{"formula": "lanthanum-oxygen glass (40 at.% La and 60 at.% O)", "case": "V(O) center, averaged over sites", "xc": "DFT-HSE06", "remark": "this method failed its lab check; a learned potential made the glass", "effective Hubbard U in charge state +1 [eV]": 0.47}
{"formula": "chalcopyrite zinc silicon diphosphide", "case": "Cr(Zn) center, in the growth environment that most promotes this defect", "xc": "r²SCAN with HSE06 band edges", "energy of formation for net charge +2 with the electron chemical potential at the VBM [eV]": 0.36, "energy of formation for net charge +1 with the electron chemical potential at the VBM [eV]": 0.32, "energy of formation for net charge 0 with the electron chemical potential at the VBM [eV]": 0.95, "energy of formation for net charge -1 with the electron chemical potential at the VBM [eV]": 2.38}
{"formula": "TiMgN2", "sg": "#166", "xc": "r²SCAN+rVV10", "atomic volume [Å^3/atom]": 9.7}
{"formula": "Bi2CuFeO6", "sg": "R3", "xc": "r²SCAN+U and HSE06", "elastic stiffness constant C11 [GPa]": 233, "elastic stiffness constant C12 [GPa]": 121, "elastic stiffness constant C13 [GPa]": 63.0, "elastic stiffness constant C33 [GPa]": 166, "elastic stiffness constant C44 [GPa]": 56.1, "elastic stiffness constant C14 [GPa]": 13.5}
{"formula": "Eu2Pt3Sn5", "sg": "Cmc21", "xc": "DFT-r2SCAN", "magnetization M [μ_B/atom]": 0.00}
{"formula": "Zn4Cu2Sc3", "sg": "#12", "xc": "DFT-r2SCAN", "average Sc Bader charge [e]": 1.54, "average Cu Bader charge [e]": -0.93, "average Zn Bader charge [e]": -0.69}
{"formula": "InRu3Y4", "sg": "#123", "xc": "DFT-r2SCAN", "compression modulus [GPa]": 102}
{"formula": "TaY3O7", "sg": "#20", "xc": "an optimally tuned hybrid (PBE-based)", "tuned short-range Hartree–Fock exchange fraction [%]": 27.2, "spread Ω of the Wannier function used in the optimal tuning [Å²]": 1.22}
{"formula": "GaAl2N3", "sg": "P-3m1", "case": "at 6 GPa", "xc": "DFT-HSE06", "calculated minimum vertical band gap [eV]": 5.782, "experiment": "GaAl2N3 (alloy, P63mc): band gap = 4.87 eV (film, optical transmittance and reflectance)"}
{"formula": "Ra2NO6H3", "sg": "#189", "xc": "DFT-r2SCAN", "m* of holes parallel to the (001) plane [m_0]": 1.8, "c-axis hole effective mass [m_0]": 0.84}
{"formula": "W2MoZrN2", "sg": "#38", "xc": "DFT-r2SCAN", "DOS near EF (about ±0.2 eV) [states/eV per atom]": 0.562, "direction-averaged ωp [eV]": 2.651, "direction-averaged ρλ [10⁻¹⁶ Ω m²]": 22.81}
{"formula": "Bi3O2S3", "sg": "#139", "case": "Cl(i) center", "xc": "r²SCAN+rVV10, against HSE06's band edges", "depth of the donor charge transition level from the CBM [eV]": 0.08, "acceptor charge transition level referenced to the VBM [eV]": 0.77, "depth ΔE of the deepest defect level from the closer of Ec and Ev [eV]": 0.08}
{"formula": "AgFe2Sc8", "sg": "#44", "xc": "DFT-r2SCAN", "average Sc Bader charge [e]": 1.17, "average Fe Bader charge [e]": -3.23, "average Ag Bader charge [e]": -2.93}
{"formula": "Pd3Se2", "sg": "#155", "xc": "r²SCAN+rVV10", "atomic volume [Å^3/atom]": 18.6}
{"formula": "BiIn2LiS2", "sg": "#119", "xc": "PET-OMat-S (machine-learned potential)", "remark": "metallic, and in good metals electrons carry most of the heat; the lattice part leaves out scattering by electrons, so may be too high", "lowest zone-center optical phonon frequency (negative if imaginary) [cm⁻¹]": 22.52, "direction-averaged lattice contribution to the thermal conductivity at 300 K [W/m-K]": 1.887, "lattice thermal conductivity perpendicular to the c axis at 300 K [W/m-K]": 2.439, "directionally averaged lattice thermal conductivity at 300 K without isotope scattering [W/m-K]": 1.888}
{"formula": "Ca3AlGa2Si2NbO14", "sg": "C2", "case": "-0.5% uniaxial strain along [100]", "xc": "DFT-HSE06", "calculated minimum vertical band gap [eV]": 5.507}
{"formula": "MgPt12In3", "sg": "P4/mmm", "xc": "DFT-r2SCAN", "DOS(EF) (with SOC) [per eV per atom]": 0.80}
{"formula": "Al6Co4NbTa", "sg": "#139", "case": "biaxially strained by +1% in the (100) plane", "xc": "DFT-HSE06", "atomic volume [Å^3/atom]": 13.0}
{"formula": "PtCa2SrBa", "sg": "#10", "case": "Zr(Ca) center, 1/12 substitution", "xc": "r²SCAN+D3(BJ)-ATM", "energy of substitution [eV]": 1.28}
{"formula": "AgLiHgSiS4", "sg": "I-4", "xc": "DFT-HSE06", "lowest zone-center optical phonon frequency (negative if imaginary) [cm⁻¹]": 39.56}
{"formula": "RuBa3NaO6", "sg": "#167", "case": "temperature: 300 K", "xc": "DFT-r2SCAN", "κL [W/m-K]": 4.1, "κ_lat without phonon-isotope scattering [W/m-K]": 4.1, "lattice thermal conductivity at a grain size of 100 nm [W/m-K]": 2.7, "thermal diffusivity α (lattice only) [mm²/s]": 1.9, "volumetric heat capacity at constant volume [MJ/(m³ K)]": 2.20, "heat-capacity-weighted anharmonic linewidth-to-frequency ratio in percent": 2.1}
{"formula": "PdCuCo10", "sg": "#8", "xc": "DFT-r2SCAN", "DOS near EF (about ±0.4 eV) [states/eV per atom]": 0.794, "near-EF spin polarization [%]": -68.79, "largest on-site spin moment [μ_B]": 1.892}
{"formula": "Rb2NaBiBr6", "sg": "P21/c", "xc": "r²SCAN shifted to the HSE06 gap with spin–orbit coupling", "n(0)": 1.95, "high-frequency dielectric constant": 3.82, "refractive index at 589 nm": 2.07, "birefringence Δn at long wavelengths": 0.009, "optical anisotropy Δn (589 nm)": 0.007, "constringence": 9.4}
{"formula": "MgB2C2", "sg": "#64", "case": "C(i) center", "xc": "r²SCAN with HSE06 band edges", "remark": "further charges may be stable", "ZPL energy for electron capture by the 0 charge state [eV]": 1.15, "E_rel (e⁻ capture at q = 0) [eV]": 0.21, "mean phonon energy Eph for capture of an electron by the 0 charge state [meV]": 99, "Huang–Rhys factor (lower bound) for electron capture in the 0 charge state": 2.1, "classical electron capture barrier for charge state 0 [eV]": 1.04, "emission peak energy for radiative electron capture in charge state 0 [eV]": 0.94}
{"formula": "Sn9Mg2Sr3", "sg": "#71", "xc": "DFT-r2SCAN", "volume-normalized absorption cross section of a small nanosphere in water (400–700 nm) [μm²/μm³]": 12, "volume-normalized absorption cross section of a small nanosphere in water (700–1350 nm) [μm²/μm³]": 4.1}
{"formula": "Hf0.48Al0.4Zr0.12O1.8 glass", "xc": "DFT-r2SCAN", "remark": "a learned potential made the glass", "ε(0)": 15.969}
{"formula": "Te4O9", "sg": "#148", "case": "Sb(Te) center", "xc": "the study of a defect (r²SCAN+rVV10, against HSE06's band edges, with one trapped carrier's self-interaction removed)", "defect formation enthalpy at mid-gap EF under the growth conditions most favourable to the defect [eV]": 1.69}
{"formula": "CrAlNiO4", "sg": "#76", "xc": "r²SCAN+U", "principal EFG component Vzz at the Ni site [×10²¹ V/m²]": 5.66, "EFG asymmetry parameter η at the Ni site": 0.35, "magnitude of the Ni quadrupole coupling constant [MHz]": 22.2, "highest NQR transition frequency for Ni [MHz]": 11.3, "principal EFG component Vzz at the Al site [×10²¹ V/m²]": -0.66, "EFG asymmetry parameter η at the Al site": 0.78}
{"formula": "Mn5MgSe6", "sg": "#12", "xc": "DFT-r2SCAN", "B/G ratio": 1.71, "longitudinal speed of sound [km/s]": 4.88, "S-wave velocity VS [km/s]": 2.79, "average speed of sound [km/s]": 3.10, "Debye temp. [K]": 340, "minimum phonon thermal conductivity [W/m-K]": 0.79}
{"formula": "DyNaSe2", "sg": "#166", "xc": "r²SCAN+rVV10", "average Na Bader charge [e]": 0.86, "average Dy Bader charge [e]": 1.89, "average Se Bader charge [e]": -1.38}
{"formula": "Fm-3m HoTe(100) on Fm-3m Cu(100), fit 4", "xc": "r²SCAN+rVV10", "W_sep [J/m²]": 1.90, "shortest film–substrate distance [Å]": 2.61, "Φ(HoTe) − Φ(Cu) [eV]": -1.67}
{"formula": "Ba2CuGa3", "sg": "Pmm2", "xc": "DFT-r2SCAN", "Drude plasma energy ħΩ_p [eV]": 3.29, "rms electron group velocity at EF [×10⁵ m/s]": 4.81, "ρ·λ [×10⁻¹⁶ Ω m²]": 25.6, "minimum plasma energy ħω_p [eV]": 1.69, "ωp,max [eV]": 3.91, "ρλ along the most favorable axis [×10⁻¹⁶ Ω m²]": 19.9}